Simulation summary

Fm-3m Li2S(110) on Fm-3m ThO2(110), fit 3; r2SCAN+rVV10 with HSE06 band edges; valence offset (film less substrate): 1.90 eV; conduction offset (film less substrate): 0.189 eV
amorphous Si53La47 oxynitride with 5% N; HSE06 (remark: a learned potential made the glass); computed gap with tail states: 5.321 eV
TiIr2Pd (space group P4/mmm); r2SCAN (remark: metallic, and in good metals electrons carry most of the heat); bulk over shear modulus: 1.74; longitudinal sound speed: 5.62 km/s; transverse sound speed: 3.21 km/s; mean sound speed: 3.56 km/s; Debye temperature: 437 K; minimum lattice thermal conductivity: 1.1 W/(m K)
rhodium trifluoride (space group R-3c), Rh vacancy, in the growth that favours it most; r2SCAN with HSE06 band edges; formation energy with Fermi level at valence band top (charge +1): 0.18 eV; formation energy with Fermi level at valence band top (charge -1): 2.90 eV; formation energy with Fermi level at valence band top (charge -2): 5.08 eV; formation energy with Fermi level at valence band top (charge -3): 7.65 eV
Sr2Zn(SeO3)3 (space group P-1); r2SCAN; nearest neighbours (Se–O): 1.68 Å; nearest neighbours (Zn–O): 2.02 Å; nearest neighbours (Sr–O): 2.52 Å
LiInMo3O8 (space group P3m1), N on O's site, site 3d at 0.5 0.5 0.32; r2SCAN with HSE06 band edges; emission width at 300 K (electron capture at charge 0): 0.47 eV
pyrite-type CdSe2; r2SCAN+rVV10; field gradient Vzz (Cd): 1.20 ×10²¹ V/m²; field gradient's asymmetry (Cd): 0.00; field gradient Vzz (Se): 50.6 ×10²¹ V/m²; field gradient's asymmetry (Se): 0.00
Pd2AsO6 (space group P42/mnm); r2SCAN; electrons per atom (filled shells, Pd 4d): 8.0; band centre from the Fermi level (filled shells, Pd 4d): -4.30 eV; electrons per atom (filled shells, As 4s): 0.8; band centre from the Fermi level (filled shells, As 4s): -10.74 eV; electrons per atom (filled shells, As 4p): 1.2; band centre from the Fermi level (filled shells, As 4p): -7.10 eV
ScGaF6 (space group Fm-3m); r2SCAN; shear modulus: 51.5 GPa; Young's modulus: 134 GPa; Poisson ratio: 0.30; density: 3.21 g/cm³; hydrostatic bulk modulus: 112 GPa; universal anisotropy index: 3.6
LaSc2ZrO (space group P4/mmm); r2SCAN; volume: 20.6 Å³/atom
RbKCu2H4 (space group F-43m); r2SCAN; electron effective mass: 0.25 m_e
CaMgGeO4 (space group Pnma), at 300 K; r2SCAN; lattice thermal conductivity within one 100 nm grain (a): 3.2 W/(m K); lattice thermal conductivity within one 100 nm grain (b): 4.9 W/(m K); lattice thermal conductivity within one 100 nm grain (c): 5.2 W/(m K)
NaLiS (space group P4/nmm); r2SCAN; formation energy: -1.40 eV/atom
BaTeS3 (space group Pnma); r2SCAN; volume: 29.1 Å³/atom
(221) lithium orthogermanate surface (space group Cmcm), terminated by a half-occupied layer of Li, with Li, 2 O (out of LiO2), Li (out of LiO2), O, Li, GeO, a half-occupied layer of Li and GeO beneath; r2SCAN; outer atoms move out from slab middle (Li): -0.32 Å
neodymium tetraboride (space group P4/mbm); BEEF-vdW; formation energy: -0.57 eV/atom [experimental value: formation enthalpy -0.552 eV per atom (at 298 K)]
Ba5C24F8 (space group P-3); r2SCAN; density: 3.87 g/cm³; energy above competing phases: 25 meV/atom; cohesive energy: 6.76 eV/atom; states at Fermi level: 0.14 per eV per atom
Ce3Zr9C8N4 (space group Pmm2); r2SCAN (remark: the magnetic order is undecided); magnetic moment: 0.00 μB/atom
Tl2ZnGeCl6 (space group R-3); r2SCAN+rVV10; electrons per atom (filled shells, Tl 6s): 2.0; band centre from the valence band top (filled shells, Tl 6s): -3.74 eV; electrons per atom (filled shells, Tl 6p): 0.7; electrons per atom (filled shells, Zn 3d): 10; band centre from the valence band top (filled shells, Zn 3d): -6.32 eV; electrons per atom (filled shells, Ge 4s): 1.9
hexagonal lanthanum oxide (space group P-3m1), +0.8% biaxial strain in the (10-10) plane; PBEsol; lowest optical phonon at the zone centre (negative if imaginary): 102.2 cm⁻¹; mean lattice thermal conductivity at 300 K: 3.387 W/(m K); lattice thermal conductivity across the c axis at 300 K: 3.480 W/(m K); lattice thermal conductivity along the c axis at 300 K: 3.202 W/(m K); mean lattice thermal conductivity at 300 K with a single isotope of each element: 3.388 W/(m K)
ScCo2Sn (space group P63/mmc); r2SCAN; largest spin moment within a sphere: 1.35 μB; best other order less best altermagnet: -137 meV per magnetic atom [experimental value: ScCo2Sn (Fm-3m): ordered moment 0.55 μB (for Co, magnetization at 5 K)]
half-Heusler VRuSb, O dopant on a Sb site, in the growth that favours it most; r2SCAN with HSE06 band edges; formation energy with Fermi level in mid gap: 6.26 eV
Cu2Zn (space group Cmcm); r2SCAN; mean Bader charge (Cu): -0.10 e; mean Bader charge (Zn): 0.19 e
Cs4AmO6 (space group R-3c); HSE06; computed least direct gap: 2.45 eV